First-principles data

EuMgF4 (Cmcm) by r2SCAN+U => average spin moment ms per Eu site including the moments it induces 7 μ_B
UPa2K2Te6 (C2/m, monoclinic) by r2SCAN+rVV10 => mean Bader atomic volume of potassium 22.6 Å3, mean Bader atomic volume of protactinium 23.9 Å3, mean Bader atomic volume of uranium 24.2 Å3, mean Bader atomic volume of tellurium 49.4 Å3
Hg2PaBr4 (C2/m) by r2SCAN+rVV10 => Pa-projected spin moment magnitude from a calculation with spin-orbit coupling 0.88 μ_B
GaAs/In0.125Al0.75Ga0.125P heterojunction, pseudomorphic on GaAs(001) by HSE06 + SOC => conduction band discontinuity ΔEc (positive if higher in In0.125Al0.75Ga0.125P) -0.147 eV, valence band discontinuity ΔEv (positive if higher in GaAs) 0.775 eV, theoretical band gap Eg of GaAs 1.304 eV, theoretical band gap Eg of In0.125Al0.75Ga0.125P 1.933 eV
C8H11BO4 (P-1, triclinic) by r2SCAN+rVV10 => mean Bader effective charge QB of C 0.15 e, mean Bader effective charge QB of H 0.16 e, mean Bader effective charge QB of B 2.30 e, mean Bader effective charge QB of O -1.31 e
Ca5Si2N6 (C2/m), (11-2) surface, ending in Ca over Ca2N2 by r²SCAN => surface energy γ 1.02 J/m^2
amorphous Be0.7Ga0.3O1.15/GaN stack by r²SCAN (remark: a learned potential made the glass) => insulator density 3.323 g/cm^3, electronic contribution to the insulator's dielectric constant 2.803
Ba2Ru2Ge2C (C2/m) by r²SCAN => number of electrons in occupied 5p states per Ba atom 6.0, normalized first moment of the occupied Ba 5p projected density of states about EF -13.56 eV, number of electrons in occupied 4d states per Ru atom 7.4, normalized first moment of the occupied Ru 4d projected density of states about EF -2.67 eV, number of electrons in occupied 4s states per Ge atom 1.6, normalized first moment of the occupied Ge 4s projected density of states about EF -8.51 eV
PbLi2Se2 (P-3m1, trigonal) by GGA-PBEsol => Debye temperature (elastic) 243.4 K
GdLaO2Cl2 (P4mm, tetragonal) by r²SCAN => number of electrons in occupied 4f states per Gd atom 7.1, occupied Gd 4f band centre relative to the VBM -2.53 eV, number of electrons in occupied 2p states per O atom 4.8, occupied O 2p band centre relative to the VBM -1.23 eV, number of electrons in occupied 3p states per Cl atom 5.4, occupied Cl 3p band centre relative to the VBM -1.87 eV
Mg2STe (Cm, monoclinic) by LAK (remark: doubtful: it includes the strain energy of another functional's geometry) => ΔEf -1.25 eV/atom
Sc4Pt3PdO14 (R-3m, rhombohedral) by GGA-PBEsol => modulus of rigidity 109 GPa, Young's modulus E 281 GPa
rhombohedral KNbO3 (R3m), +1% biaxial strain in the (11-20) plane by r2SCAN+D3(BJ) (remark: without LO-TO splitting) => top zone-centre optical mode 598 cm-1; vs lab value: unstrained KNbO3 (R3m): highest zone-centre phonon = 600 cm⁻¹ (A1(TO) frequency)
Zn3MgTeS3 (P3m1, trigonal), gap: HSE06, wavelength: 589, thickness: 500 by r2SCAN+rVV10 with independent particles and HSE06's gap, at long wavelengths => independent-particle refractive index in the long-wavelength limit 2.36, Δn(ω→0) in the IPA 0.012
PdNiBaP4 (I-4m2, tetragonal), -1.5% uniaxial deformation along [100] by SevenNet-l3i5 (machine-learned potential) => volume per atom 18.7 Å³ per atom
SrRuO4F (C2/m) by r2SCAN shifted to the HSE06 gap => refractive index along the b axis at 589 nm 1.91, real part of the refractive index at 589 nm with the electric field 35° off the a axis 1.97, refractive index (589 nm, 44° from c) 2.19
V5NbN3 (Cm, monoclinic) by LDA (remark: doubtful: it includes the strain energy of another functional's geometry) => formation energy referenced to the P-31m phases of Nb2N and V2N 38.00 meV per atom
Ru2BaO6 (P-31m, trigonal), j: 0.9, double counting: following, kelvin: 600 by r2SCAN+DMFT at 600 K with J = 0.9 eV => share of the density of states projected onto magnetic ions at the poorer gap edge in dynamical mean-field theory (0 if there is no gap or a wide band sets it) 48 %
CaBa2O3 (Immm, orthorhombic) by WC => ΔEf -2.84 eV/atom
Tl2KCsSe4 (I422, tetragonal), ordering with I422 symmetry, 100% of pairs unlike by HSE => volume per atom 33.0 Å³ per atom
Fe3C-type Pt3Si by r²SCAN => modulus of rigidity 49 GPa, Young's modulus E 136 GPa
Pd3ScLa2Ge4 (P-4m2, tetragonal) by r²SCAN => CIE L* 74, CIE 1976 a* coordinate -1, colour coordinate b* 0.00, chroma C* 1
Ni2PaAcSi2 (P-3m1, trigonal) by r²SCAN => ε′(633 nm) 1.2, imaginary part of the dielectric constant at a wavelength of 633 nm 22
W4S2Te3Se3 (Pm, monoclinic) by LDA => harmonic mean of the directional hole effective masses 0.902 m_0
Zr5Sb3S (P63/mcm) by r²SCAN (remark: without LO-TO splitting) => top zone-centre optical mode 406 cm-1
InHCl (I4/mmm, tetragonal) by HISS => theoretical minimum direct band gap 3.789 eV
CsCdMnCl6 (C2) by r2SCAN+U+rVV10 => volume per atom 31.4 Å³ per atom
AlLaH6 (R-3m, rhombohedral) by r²SCAN => NN Al–H separation 1.72 Å, NN La–H separation 2.44 Å
VAg3Se4 (P-43m, cubic), neutral antisite vanadium on the Ag sublattice, 32-atom simulation cell by SCAN0 (remark: doubtful: the run may have ended in a false, metastable or unconverged electronic or spin state) => theoretical widest DOS gap near the Fermi level EF 2.201 eV, theoretical electronic gap between occupied and empty levels 2.201 eV, net spin magnetic moment per cell 2 μ_B, largest on-site spin moment 1.197 μ_B
LaBa2SbO6 (R-3, rhombohedral) by r²SCAN => number of electrons in occupied 5s states per Sb atom 0.7, occupied Sb 5s band centre relative to the VBM -6.76 eV, number of electrons in occupied 5p states per Sb atom 1.1, occupied Sb 5p band centre relative to the VBM -3.62 eV, number of electrons in occupied 2p states per O atom 5.1, occupied O 2p band centre relative to the VBM -1.41 eV
NbNd3O7 (Pnma, orthorhombic), at T = 600 K by r²SCAN => κL along a in a single 100 nm grain 1.8 W/(m K), phonon thermal conductivity in the b direction inside one 100 nm grain 1.5 W/(m K), intragrain lattice thermal conductivity along c for a grain size of 100 nm 1.4 W/(m K)
Hg2GeO4 (Fddd, orthorhombic), antisite Hg on the Ge sublattice (HgGe), host decomposition products as atomic reservoirs by r2SCAN+rVV10 with HSE06 band edges (remark: further charges may be stable) => defect formation energy ΔHD,q (q = -1, EF = EV) 5.05 eV, defect formation energy ΔHD,q (q = -2, EF = EV) 6.89 eV